Simulation summary

Formula	Space group	System	Method	Remark	Result	expt.
In₀.₉₃₃Y₀.₀₆₇N	No. 186	chemically disordered alloy	hybrid DFT (HSE06)	-	theoretical band gap 0.9 eV	-
GdPd	Cmcm	-	DFT (r2SCAN)	-	energy of formation -0.8 eV/atom	formation enthalpy = -165 kJ/mol (by direct synthesis calorimetry)
WMo2Al8	C2/m	-	PET-MAD-S 1.6 (machine-learned potential)	-	shear modulus (Hill average) 108.0 GPa; Young's modulus (Hill average) 259.8 GPa; Poisson's ratio (Hill average) 0.202; longitudinal speed of sound in a polycrystal 6.955 km/s; transverse speed of sound in a polycrystal 4.250 km/s; elastic Debye temperature 567.4 K	-
BaSrYSbO₆	No. 216	-	DFT (r2SCAN)	has imaginary modes	electronic permittivity 3.81; refractive index 1.95; birefringence 0.000; reflectance below the gap 0.104; electronic polarisability 17.0 Å³ per formula unit; highest polar longitudinal frequency 748 cm-1	-